Calculated properties

vdW-DF-cx gives trigonal magnesium aluminum hydride (MgAl₂H₈) (No. 164) an exfoliation energy of 23.0 meV/Å², a depth of a free layer's highest filled level below the vacuum's of 7.84 eV, a net moment of a free layer of 0 μB per nm², a computed excess of a free layer's least direct gap over its band gap of 0.14 eV and a computed excess of a free layer's band gap over the crystal's of 0.23 eV. r2SCAN+rVV10 predicts that monoclinic N₃S₄Br (No. 11) has a volume of 22.6 Å³ per atom. When CaMn2O4 (Pbcm) is measured, the volume is 10.82 Å³/atom (20 K, diffraction). r2SCAN+U+rVV10 gives orthorhombic CaMn₂O₄ (No. 63) a volume of 10.6 Å³ per atom. r2SCAN+rVV10 gives rhombohedral CaTeCl₆ (No. 148) a formation energy of -1.50 eV per atom.